First-principles data

Gd6FeCl10 (space group P-1, #2) was studied in r2SCAN+rVV10, where its mean Bader charge (Gd) equals 1.64 e, its mean Bader charge (Fe) equals -2.13 e and its mean Bader charge (Cl) equals -0.77 e.

LuBiO4 (space group P2/c, #13) was studied in DFT-r2SCAN, where its highest polar longitudinal frequency equals 628 cm-1.

YPd2Sn (111) (space group Fm-3m, #225) (a half-occupied layer of Sn termination above Pd) was studied in DFT-r2SCAN, where its outer atoms move out from slab middle (Sn) equals -0.18 Å.

Within r2SCAN+rVV10, GaSb (space group R-3m, #166) is found to have a shear modulus of 32.7 GPa, a Young's modulus of 81.4 GPa, a Poisson ratio of 0.25, a density of 5.55 g/cm³, a hydrostatic bulk modulus of 53.7 GPa and a universal anisotropy index of 0.42. In experiments on GaSb (F-43m), the shear modulus is 34.2 GPa (isotropic average of measured elastic constants), the Poisson's ratio is 0.248 (isotropic average of measured elastic constants), the density is 5.62 g/cm³ (298 K) and the bulk modulus is 56.4 GPa. In experiments on GaSb (cubic, F-43m), the Young's modulus is 76 GPa (298 K).

Within DFT-r2SCAN, ZnGeAsP (010) (space group Cc, #9) (ZnGeAsP termination above ZnGeAsP, from the bulk band edges) is found to have a surface electron affinity of 4.05 eV.

YSc2Ga4 (space group I4/mmm, #139) was studied in DFT-r2SCAN, where its permittivity at 633 nm (ε1) equals 2.1 and its permittivity at 633 nm (ε2) equals 13.

Within r2SCAN+D4+SOC, Cu2CdSiS2Se2 (space group C2, #5) (shear strain of +1.5% between the [100] and [010] directions) is found to have a theoretical band gap of 1.11 eV.

NiAuIn2 (space group Imm2, #44) was studied in DFT-r2SCAN, where its interband ε2 (3 eV) equals 14 and its interband ε2 (5 eV) equals 5.6.

Within DFT-HSE06, CsKCeBr6 (space group P-31c) is found to have a theoretical band gap of 2.67 eV.

Li2S(110)/BaSrTi2O6(100) [perovskite (110)] was studied in r2SCAN+rVV10, where its work of separation equals 1.21 J/m², its shortest distance across equals 1.98 Å and its interface dipole equals 0.951 eV.

Within r2SCAN with spin–orbit coupling, p-type carriers in 2H-GaS is found to have a Seebeck coefficient at 300 K (doping 1e+18 per cm³) of 499 μV/K, a Seebeck coefficient at 300 K (doping 1e+19 per cm³) of 303 μV/K and a Seebeck coefficient at 300 K (doping 1e+20 per cm³) of 124 μV/K.

Within r2SCAN with HSE06 band edges, Si on Zr's site in Ca3ZrSi2O9 (space group P21/c) (in the growth that favours it most) (remark: further charges may be stable) is found to have a formation energy with Fermi level in mid gap of 2.20 eV.

Neutral antisite Na on the Zr sublattice (NaZr) in NaCuZr2F11 (space group P-1, #2) (30-atom supercell) was studied in HISS, where its theoretical widest gap near the Fermi level equals 3.844 eV, its theoretical gap between filled and empty levels equals 3.362 eV, its net spin moment of the cell equals 1 μB and its largest spin moment on one atom equals 0.713 μB.

Within r2SCAN with HSE06 band edges, a N dopant on an O site (NO) in Ba(OH)Br (space group Pnma, #62) is found to have an emission width at 300 K (hole capture at charge -1) of 0.58 eV.

Within PBE0, spinel Co3O4 is found to have a volume of 9.3 Å³/atom. In the lab, Co3O4 (Fd-3m) shows a volume of 9.37 Å³/atom (diffraction).

Within DFT-r2SCAN, NaBa4Al2B8O18Cl3 (space group P42nm, #102) is found to have an electrons per atom (filled shells, O 2p) of 5.0, a band centre from the valence band top (filled shells, O 2p) of -3.15 eV, an electrons per atom (filled shells, Cl 3p) of 5.8 and a band centre from the valence band top (filled shells, Cl 3p) of -1.29 eV.